Computed values

Q: What does r2SCAN+rVV10 give for PbLiSb [P4/nmm, no. 129]?
A: The electron DOS effective mass is 1.3 m₀, the N_c at 300 K is 3.6e+19 cm^-3, the energy offset of the second conduction band from the first is 0.00 eV, the valence-band hole effective mass is 0.15 m₀, the m_h* (DOS) is 1.0 m₀ and the valence band effective density of states N_v at 300 K is 2.5e+19 cm^-3.

Task: estimate the r2SCAN+rVV10 result for Cd₂K₂OSe₂ [C2/m, no. 12].
Answer: max. phonon frequency 639 cm⁻¹, maximum longitudinal phonon frequency at the Gamma point 639 cm⁻¹, first moment of the normalized phonon density of states 142 cm⁻¹, T_D derived from the average phonon frequency 273 K, largest phonon DOS gap 358 cm⁻¹ and E_ZPE 26.5 meV/atom

Task: estimate the r2SCAN with HSE06 band edges result for a Bi-on-Ti antisite in monoclinic BIT (Wyckoff site 2a, x = 0.83, y = 0.25, z = 0.49).
Answer: emission bandwidth at 300 K for electron capture by a center of charge +1 0.66 eV

Task: estimate the DFT-r2SCAN result for Rh₂TaSc [P4/mmm, no. 123].
Answer: Sc 3d PDOS at E_F (states/eV/Sc atom) 0.36, Ta 5d PDOS at E_F (states/eV/Ta atom) 1.47 and Rh 4d PDOS at E_F (states/eV/Rh atom) 0.51

Task: estimate the DFT-r2SCAN result for Sc₅Ge₂Bi₂ [Cmce, no. 64].
Answer: small-sphere absorption in water over the 400–700 nm range 13 μm²/μm³ and small-sphere absorption in water over the 700–1350 nm range 5.0 μm²/μm³

Task: estimate the DFT-PBEsol result for PtAgCu2 [Pmm2].
Answer: DOS within ~0.2 eV of E_F 0.360 states/eV per atom

Task: estimate the PBEsol with spin–orbit coupling result for ZnPtLaCa [Amm2, no. 38].
Answer: temperature coefficient of resistivity at 300 K 0.34 % per K, electrical resistivity at 77 K 10 micro-ohm cm, ρ_wire (8 nm, 300 K, best of three axes) 71 micro-ohm cm, current-weighted average electron MFP ⟨ℓ⟩ at 300 K 5.6 nm, Drude relaxation time at 300 K 11 fs and carrier thermal conductivity at 300 K according to the Wiedemann–Franz law 15 W/(m K)

Q: What does DFT-r2SCAN give for moganite (silicon dioxide) (+0.5% (010) biaxial strain) (remark: without LO-TO splitting)?
A: The highest Γ-point phonon frequency is 1201 cm⁻¹.
Experiment gives unstrained SiO2 (rutile (stishovite), P42/mnm) a highest zone-centre phonon of 967 cm⁻¹ (Raman scattering).

Task: estimate the MS1 result for In6Ga2Te3Se3S2 [Cm] (remark: doubtful: it includes the strain energy of another functional's geometry).
Answer: excess enthalpy over a mechanical mixture of R3m In₃GaSe₃S and R3m In₃GaTe₃S 4.438 meV/atom

Q: What does DFT-r2SCAN give for Pt₃LaP [P4mm, no. 99]?
A: The ΔE_f is -1.13 eV per atom.

Q: What does r2SCAN+rVV10 give for Ag₂BaF₅ [C2/m, no. 12]?
A: The bare plasma frequency ω_pl is 1.58 eV, the rms electron group velocity at E_F is 2.65 ×10⁵ m/s, the product of electrical resistivity ρ and carrier mean free path λ is 52.6 ×10⁻¹⁶ Ω m², the minimum plasma frequency is 0.07 eV, the maximum plasma frequency is 2.67 eV and the figure of merit ρλ along the optimal transport axis is 18.5 ×10⁻¹⁶ Ω m².

Task: estimate the r2SCAN+rVV10 result for C₈H₉BO₅ [P1̄, no. 2].
Answer: effective electron mass at 3° to the a direction 2.1 m₀, electron effective mass at 10° from the normal to the ab plane 11 m₀ and effective mass of electrons normal to the (010) plane 20 m₀

Task: estimate the r2SCAN+rVV10 result for the (010) facet of HoLiGe₂Te₄ [Pbam, no. 55] (against: TiO2) (remark: about 0.7 eV less on a face of like energy; 4f levels left out).
Answer: surface semilocal ionization energy 4.86 eV and surface electron affinity (semilocal DFT) 3.86 eV

Task: estimate the BEEF-vdW result for a neutral vacant Si site in Ba₃Fe₃Si₂TaO₁₄ [P321, no. 150] (46-atom supercell, referenced to the pure elements) (remark: not the ground state; doubtful: it includes the strain energy of another functional's geometry).
Answer: formation energy 10.31 eV

Task: estimate the DFT-r2SCAN result for GaPt₁₅Mn₄ [P4/mmm, no. 123].
Answer: mean Bader charge on manganese atoms 1.13 e, mean Bader charge on platinum atoms -0.37 e and mean Bader charge on gallium atoms 1.00 e

Task: estimate the r2SCAN+rVV10 result for Sn₆AsTe₃Se₂ [C2/m, no. 12].
Answer: mean Bader charge on tin atoms 0.76 e, mean Bader charge on arsenic atoms -0.85 e, mean Bader charge on tellurium atoms -0.66 e and mean Bader charge on selenium atoms -0.87 e

Q: What does AK13 give for rhombohedral boron nitride (shear strain of +3% between the [11̄00] and [112̄0] directions)?
A: The electron effective mass is 0.63 m₀.

Q: What does a dielectric-dependent hybrid with spin–orbit coupling give for the interface of β-AlₓIn₁₋ₓGaO₃ (x = 0.75) with β-AlGaO₃ (substrate: β-Ga₂O₃(001)) (remark: this method failed a lab check: barrier for holes)?
A: The VBO (β-Al₀.₇₅In₀.₂₅GaO₃ relative to β-AlGaO₃) is 0.064 eV.

Q: What does DFT-HSE06 give for ordered Cd₀.₅Zn₀.₅S₀.₅Se₀.₅ [P6₃mc, no. 186]?
A: The crystallographic density D_x is 4.935 g/cc, the ⟨d_NN⟩ is 2.428 Å, the lattice parameter along the a axis is 4.091 Å, the unit cell dimension c is 13.41 Å and the mean distance d_avg of the 4 nearest atoms from the Cd site is 2.560 Å.

Q: What does DFT-HSE06 give for VK₃O₃S [P2₁/m, no. 11]?
A: The ion-clamped dielectric constant is 2.84, the index of refraction is 1.69, the birefringence magnitude is 0.097, the sub-gap reflectivity R is 0.065 and the electronic polarizability volume is 15.0 Å³ per formula unit.

Q: What does r2SCAN+rVV10 with HSE06 band edges give for the cubic barium sulfide (100)/tetragonal Zr₃GeO₈(001) heterointerface?
A: The VBO (BaS relative to Zr₃GeO₈) is 2.58 eV and the CBO (BaS relative to Zr₃GeO₈) is -0.07 eV.

Q: What does SevenNet-0 (machine-learned potential) give for ordered Zn₀.₅Cd₀.₅Se₀.₂₅S₀.₇₅ [P1, no. 1]?
A: The minimum optical phonon frequency ω_min at the Γ point (imaginary modes negative) is 41.77 cm⁻¹.

Task: estimate the Boltzmann equation in r2SCAN+U, with V's mass set to 24.3 result for VMg₄O₅ [I4/m, no. 87] (temperature: 300, grain: 20, mass of: V, mass: 24.3).
Answer: average frequency-normalised phonon broadening at 300 K from Boltzmann transport in r2SCAN+U with a modified mass for one element 0.60 %, relative coherence contribution to the lattice thermal conductivity at 300 K (BTE, r2SCAN+U, mass of one element modified) 1.98 %, ratio of four-phonon to total scattering for heat-transporting modes at T = 300 K in an r2SCAN+U BTE calculation with the mass of one atomic species altered 8.1 % and phonon mean free path at 50% cumulative lattice thermal conductivity at 300 K (BTE, r2SCAN+U, one element's mass changed) 57.1 nm

Q: What does DFT-r2SCAN give for TaCa₂N₃ [Cmc2₁, no. 36] (T = 600 K)?
A: The phonon thermal conductivity is 7.1 W/(m K), the phonon thermal conductivity of the isotopically pure crystal is 7.1 W/(m K), the lattice thermal conductivity including grain-boundary scattering (100 nm grains) is 4.7 W/(m K), the lattice heat diffusivity is 3.0 mm²/s, the constant-volume heat capacity is 2.36 MJ/(m³ K) and the heat-capacity-weighted phonon–phonon linewidth in per cent of frequency is 2.8.